Computed values

When triclinic Rb2Pu3O8(SeO3)2 [P-1] is calculated with r2SCAN+U, the calculated band-gap energy is 1.51 eV.

We ran DFT-LDA on monoclinic ordered Cd0.75Zn0.25Se0.75Te0.25 [Cm] (remark: doubtful: it includes the strain energy of another functional's geometry) and found that its E_form is -0.47 eV/atom.

We ran r2SCAN+rVV10 on orthorhombic strontium cerium silver selenide (SrCeAgSe3) [Cmcm] and found that its average atomic basin volume of silver from Bader analysis is 20.7 Å³, its average atomic basin volume of strontium from Bader analysis is 20.0 Å³, its average atomic basin volume of cerium from Bader analysis is 20.7 Å³ and its average atomic basin volume of selenium from Bader analysis is 33.1 Å³.

When UAm2N4 [Pbam] is calculated with r2SCAN meta-GGA, the mean net atomic charge of U from Bader analysis is 2.49 e, the mean net atomic charge of Am from Bader analysis is 1.75 e and the mean net atomic charge of N from Bader analysis is -1.50 e.

We ran HSE06 hybrid DFT on an indium–vacancy defect pair (InGa–VN) in wurtzite gallium mononitride [P63mc] (remark: at or just beyond a band edge in HSE06) and found that its acceptor ionization energy (0/1−) is 3.26 eV and its transition level ε(0/1−) measured down from the CBM is -0.06 eV.

We ran HSE06 hybrid DFT on N segregated at the SiO2/Si(001) interface on the Si site, roughened interface model (1.69×10¹⁴ atoms/cm²) (remark: another sort of site lies lower; a lone dopant may differ; an idealized interface; this method failed its lab check) and found that its electron potential energy step due to the dopant, SiO2 side minus Si side is -0.07 eV.

We ran r2SCAN meta-GGA on rutile tin(IV) oxide [P42/mnm] and found that its mean sound velocity (Debye average) is 4.12 km s⁻¹, its highest acoustic velocity v_max over all propagation directions is 7.97 km s⁻¹, its minimum sound velocity over all directions is 2.42 km s⁻¹, its polycrystalline acoustic impedance is 48.4 MRayl and its Cahill–Watson–Pohl κ_L,min at T = 300 K is 1.24 W m-1 K-1. In the lab, it shows a mean speed of sound of 4.184 km/s (polycrystal, ultrasonic).

When conduction electrons in trigonal calcium magnesium zinc fluoride (CaMgZnF6) [P-31c] is calculated with r2SCAN with spin–orbit coupling, the thermoelectric power at 300 K and a carrier density of 1e+18 cm⁻³ is -419 μV/K, the thermoelectric power at 300 K and a carrier density of 1e+19 cm⁻³ is -226 μV/K and the thermoelectric power at 300 K and a carrier density of 1e+20 cm⁻³ is -74 μV/K.

When In on Si's site in zinc-blende GeSi [F-43m] is calculated with r2SCAN, against HSE06's band edges, the acceptor transition level relative to the valence band maximum is 0.15 eV and the deepest defect energy level (above the VBM or below the CBM, whichever is closer) is 0.15 eV.

When trigonal Zr9O2N4 [P-3c1] is calculated with r2SCAN meta-GGA, the electron–phonon coupling constant λ is 0.42, the relative contribution of the three lowest phonon branches to λ is 5 %, the superconducting T_c is 0.71 K, the anisotropic superconducting transition temperature is 0.69 K, the McMillan superconducting critical temperature is 0.82 K and the Tc (Allen-Dynes) is 0.83 K.

When Zr3Si2 on Ge(110) is calculated with r2SCAN meta-GGA, the interfacial energy per unit area (γ_int) is 0.627 J/m².

We ran r2SCAN meta-GGA on CdZn3Se3Te [P3m1] (remark: doubtful) and found that its κ_L along the c axis at 300 K is 5.453 W m-1 K-1.

When hexagonal niobium vanadium boride (NbV2B6) [P6/mmm] is calculated with r2SCAN meta-GGA, the E_form is -0.74 eV/atom.

We ran r2SCAN+rVV10 shifted to the HSE06 gap on monoclinic C5NCl5 [Pc] and found that its refractive index at 589 nm in a direction 30° from the a axis is 1.79, its n (E ∥ b, λ = 589 nm) is 1.86 and its refractive index (589 nm, 39° from c) is 2.12.

When cubic ordered BeTe0.75Se0.25 [P-43m] is calculated with HSE06 hybrid DFT, the calculated band-gap energy is 2.68 eV.

We ran r2SCAN meta-GGA on monoclinic strontium calcium aluminum phosphide (Sr2CaAl2P4) [C2/m] (T/K = 300) and found that its v_median of heat carriers along the axis of smallest κ is 2.3 km s⁻¹ and its median lifetime of heat-carrying phonons along the direction of lowest thermal conductivity is 11 ps.

We ran PET-OMat-S (machine-learned potential) on tetragonal MgFePd6 intermetallic [I4mm] and found that its E_form is -0.29 eV/atom.

We ran r2SCAN+rVV10 on the orthorhombic CuTe(001)/cubic SiGe(110) interface and found that its shortest interatomic distance across the interface is 2.61 angstrom and its interface dipole potential step ΔV is -0.01 eV.

We ran r2SCAN meta-GGA on a neutral O vacancy in GaNbO4 [C2/m] (site 4i at 0.14 0 0.02, O-rich) and found that its unrelaxed E_form is 6.58 eV and its total magnetic moment change ΔM is 0.0 μB.

When rhombohedral ordered Mg0.4Cd0.2Zn0.4O [R-3m] is calculated with DFT (PBEsol), the static dielectric constant κ is 18.1.

When monoclinic ordered V5In0.5Ga0.5 [C2/m] is calculated with DFT (PBEsol), the E_form is -0.03 eV/atom.

We ran r2SCAN shifted to the HSE06 gap on normal spinel dimagnesium titanate and found that its energy at which direct absorption first reaches 10 per micrometre is 6.44 eV, its optical absorption coefficient for vertical transitions at a wavelength of 589 nm is 0.00 per μm and its photovoltaic efficiency limit of a 0.5 μm film from direct optical transitions is 0.0 %.

When monoclinic lanthanum rhodium gold oxide (La3RhAuO) [P21/m] is calculated with r2SCAN meta-GGA, the shortest La–O bond length is 2.38 angstrom, the shortest La–Rh bond length is 2.84 angstrom and the shortest La–Au bond length is 3.16 angstrom.

When orthorhombic LaPdSn3 intermetallic [Cmmm] is calculated with r2SCAN meta-GGA, the average atomic basin volume of lanthanum from Bader analysis is 24.6 Å³, the average atomic basin volume of palladium from Bader analysis is 22.5 Å³ and the average atomic basin volume of tin from Bader analysis is 27.6 Å³.

We ran r2SCAN+rVV10 on monoclinic C10H12MnN6O2Se2 [P21/c] and found that its magnetic moment is 0.00 Bohr magnetons per atom.

When tetragonal calcium yttrium indium oxide (CaY2InO) [P4/mmm] is calculated with r2SCAN meta-GGA, the energy width ΔE of the hyperbolic window is 0.07 eV and the ⟨ε_2^inter⟩ (800–2500 nm) is 12.

We ran r2SCAN shifted to the HSE06 gap on monoclinic ordered RuSb1.5As0.5 [Pm] and found that its n (E ∥ b, λ = 589 nm) is 4.42, its refractive index (589 nm, 25° from c) is 4.90 and its refractive index at 589 nm in a direction 24° from the a axis is 5.14.

When orthorhombic SrCaBN2Cl [Pnma] is calculated with r2SCAN+U, at the ground state's structure, the estimated depth of the Ce³⁺ 5d level below the conduction band edge is 0.79 eV.

When hexagonal lithium cadmium antimonide (LiCdSb) [P63mc] is calculated with PET-OMat-S+D3(BJ) (machine-learned potential), the bulk elastic modulus is 42 GPa.

When rhombohedral magnesium indium iridium oxide (MgIn2IrO6) [R3] is calculated with r2SCAN meta-GGA, the E_form is -1.71 eV/atom.

We ran r2SCAN meta-GGA on orthorhombic hafnium nickel silicide (Hf3Ni2Si3) [Cmcm] and found that its bulk elastic modulus is 179 GPa.

When orthorhombic EuSn intermetallic [Cmcm] is calculated with r2SCAN meta-GGA, the 11 component of the elastic stiffness tensor in Voigt notation is 67.4 GPa, the 12 component of the elastic stiffness tensor in Voigt notation is 21.6 GPa, the 13 component of the elastic stiffness tensor in Voigt notation is 24.7 GPa, the 22 component of the elastic stiffness tensor in Voigt notation is 83.8 GPa, the 23 component of the elastic stiffness tensor in Voigt notation is 18.2 GPa and the 33 component of the elastic stiffness tensor in Voigt notation is 81.0 GPa.